DFT results

formula	space group	functional	result	lab value
CuC₆H₈O₄·2H₂O	No. 2	r²SCAN+rVV10	shear modulus 15.2 GPa; Young's modulus 39.6 GPa; Poisson ratio 0.31; density 2.05 g/cm³; hydrostatic bulk modulus 21.2 GPa; universal anisotropy index 9.2	-
Zr3C2O	C2/m	DFT-r2SCAN	shear modulus 152 GPa; Young's modulus 371 GPa; Poisson ratio 0.22; density 6.79 g/cm³; hydrostatic bulk modulus 220 GPa; universal anisotropy index 0.05	-
NaYMg₂Cd₄Te₈	No. 164	DFT-r2SCAN	shear modulus 14 GPa; Young's modulus 37 GPa	-
Ba5In5O12	P-1	DFT-r2SCAN	shear modulus 41.0 GPa; Young's modulus 108 GPa; Poisson ratio 0.32; density 6.45 g/cm³; hydrostatic bulk modulus 98.1 GPa; universal anisotropy index 0.36	-
BaSr₃Co₄O₁₂	No. 1	r²SCAN+U	shear modulus 42.5 GPa; Young's modulus 110 GPa; Poisson ratio 0.29; density 5.48 g/cm³; hydrostatic bulk modulus 86.8 GPa; universal anisotropy index 1.6	-
AuAlS₂	No. 72	r²SCAN+rVV10	shear modulus 18.5 GPa; Young's modulus 46.6 GPa; Poisson ratio 0.26; density 5.61 g/cm³; hydrostatic bulk modulus 27.6 GPa; universal anisotropy index 1.7	-
C₁₃H₁₂AgN₃S₂	No. 2	r²SCAN+rVV10	shear modulus 4.7 GPa; Young's modulus 12.5 GPa; Poisson ratio 0.35; density 1.93 g/cm³; hydrostatic bulk modulus 12.7 GPa; universal anisotropy index 3.4	-
Ca₃AlAs₃	No. 62	DFT-r2SCAN	shear modulus 32.8 GPa; Young's modulus 80.9 GPa; Poisson ratio 0.23; density 3.59 g/cm³; hydrostatic bulk modulus 49.5 GPa; universal anisotropy index 0.13	-
ZrSe2S	P21/m	r²SCAN+rVV10	shear modulus 19.0 GPa; Young's modulus 48.6 GPa; Poisson ratio 0.28; density 4.97 g/cm³; hydrostatic bulk modulus 32.9 GPa; universal anisotropy index 4.6	-
Cd₅Se₄S	No. 156	DFT-r2SCAN	shear modulus 15 GPa; Young's modulus 42 GPa	-
NiMnTeO₆	No. 102	r²SCAN+U	shear modulus 106 GPa; Young's modulus 272 GPa; Poisson ratio 0.28; density 6.05 g/cm³; hydrostatic bulk modulus 205 GPa; universal anisotropy index 1.4	-
La₂Pt₅Ga₄	No. 69	DFT-r2SCAN	shear modulus 53.4 GPa; Young's modulus 141 GPa; Poisson ratio 0.32; density 11.9 g/cm³; hydrostatic bulk modulus 129 GPa; universal anisotropy index 0.22	-
Sr8N4S	F-43m	r²SCAN+rVV10	shear modulus 9.1 GPa; Young's modulus 25.5 GPa; Poisson ratio 0.40; density 3.68 g/cm³; hydrostatic bulk modulus 43.1 GPa; universal anisotropy index 7.8	-
CaCo₂C₂	No. 139	DFT-r2SCAN	shear modulus 79.8 GPa; Young's modulus 204 GPa; Poisson ratio 0.28; density 5.33 g/cm³; hydrostatic bulk modulus 145 GPa; universal anisotropy index 3.2	-
Zr₂Ir	No. 140	DFT-r2SCAN	shear modulus 33.5 GPa; Young's modulus 93.2 GPa; Poisson ratio 0.39; density 10.2 g/cm³; hydrostatic bulk modulus 139 GPa; universal anisotropy index 2.5	-
HfZnAl₂	No. 123	DFT-r2SCAN	shear modulus 87 GPa; Young's modulus 208 GPa	-
GaCr(BO₃)₂	No. 148	DFT-r2SCAN	shear modulus 123 GPa; Young's modulus 309 GPa	-
alpha-Co₂P₂O₇	-	r²SCAN+U	shear modulus 55.6 GPa; Young's modulus 146 GPa; Poisson ratio 0.31; density 3.98 g/cm³; hydrostatic bulk modulus 129 GPa; universal anisotropy index 0.41	-
ZrAuAl₂	No. 63	DFT-r2SCAN	shear modulus 55.2 GPa; Young's modulus 145 GPa; Poisson ratio 0.31; density 8.00 g/cm³; hydrostatic bulk modulus 130 GPa; universal anisotropy index 1.0	-
HfTiPd₂Sn₂	No. 6	DFT-r2SCAN	shear modulus 58.0 GPa; Young's modulus 152 GPa; Poisson ratio 0.31; density 9.20 g/cm³; hydrostatic bulk modulus 133 GPa; universal anisotropy index 0.19	-
Na2Zr9C6O6	C2/m	DFT-r2SCAN	shear modulus 86 GPa; Young's modulus 210 GPa	-
rock-salt ZnS	Fm-3m	DFT-r2SCAN	shear modulus 54 GPa; Young's modulus 138 GPa	ZnS (F-43m): Young's modulus 87.6 GPa; ZnS (β, F-43m): shear modulus 31.8 GPa (polycrystal)
MgFeB₄	No. 65	DFT-r2SCAN	shear modulus 169 GPa; Young's modulus 398 GPa; Poisson ratio 0.18; density 4.03 g/cm³; hydrostatic bulk modulus 204 GPa; universal anisotropy index 0.22	-
Mg₆PdPt	No. 166	DFT-r2SCAN	shear modulus 28.9 GPa; Young's modulus 76.8 GPa; Poisson ratio 0.33; density 5.26 g/cm³; hydrostatic bulk modulus 74.8 GPa; universal anisotropy index 5.9	-